r²SCAN predicts that CsKLi2S2 (P4mm) has a formation energy of -1.4 eV/atom. PET-MAD-S 1.6 (machine-learned potential) predicts that ZnP2 (Pna21) has a formation energy of -0.3 eV/atom. In experiments on ZnP2 (phase not stated), the formation enthalpy is -24.3 kcal/mol (298 K). PBEsol gives In4P2AsSb (P3m1) a formation energy of -0.1 eV/atom. HSE06 predicts that CaHfPt2Sn (I-4m2) has a formation energy of -0.9 eV/atom. PBEsol gives LaCo3CuC (P6/mmm) a formation energy of -0.2 eV/atom. AM05 gives B2 HoRh a formation energy of -0.8 eV/atom. Measurements on it find a formation enthalpy of -174 kJ/mol (298 K, high temperature calorimetry). RPA predicts that A15 Cr3Ga (Pm-3n) (r²SCAN-relaxed geometry) has a formation energy of 0.1 eV/atom. In the lab, Cr3Ga (Pm-3n) shows a formation enthalpy of -47.2 kJ/mol (powder, 298 K, direct synthesis calorimetry). r2SCAN+rVV10 predicts that Ca2NiZn (R3m) has a formation energy of -0.2 eV/atom. rVV10 gives Co2CrS4 (P-42m) a formation energy of -0.6 eV/atom. HSE06 gives Rh4Zn3Sn (I4/mmm) a formation energy of -0.7 eV/atom. r²SCAN gives Sr5Ge3F (I4/mcm) a formation energy of -1.3 eV/atom. r²SCAN predicts that CrRh2Pd (R-3m) has a formation energy of -0.1 eV/atom. r²SCAN predicts that AcBiCd2O6 (R3) has a formation energy of -1.8 eV/atom. r²SCAN predicts that Y3Pt2Hg3 (P-62m) has a formation energy of -0.9 eV/atom. r²SCAN predicts that Ti2MoSi2 (P4/mbm) has a formation energy of -0.8 eV/atom. r²SCAN predicts that Li2AuSn2 (I41/amd) has a formation energy of -0.5 eV/atom. HSE06 gives MnCo2In3 (Cmmm) (remark: doubtful: the cell isn't fully relaxed) a formation energy of -0.1 eV/atom. r²SCAN predicts that NiIrCuAl (F-43m) has a formation energy of -0.4 eV/atom. r2SCAN+rVV10 predicts that PtSiBi (R-3m) has a formation energy of -0.4 eV/atom. r2SCAN+rVV10 gives Ge4TeSe3 (Pmn21) a formation energy of -0.1 eV/atom. r2SCAN+rVV10 predicts that Sr3GeP4 (Pnma) has a formation energy of -1.0 eV/atom. r2SCAN+U predicts that AlCrMoO6 (P42nm) has a formation energy of -2.4 eV/atom. r2SCAN+U predicts that Ba4Mn3PuO12 (C2/m) has a formation energy of -2.8 eV/atom. SCAN+rVV10 predicts that Cd2SrWO6 (C2/m) has a formation energy of -2.1 eV/atom.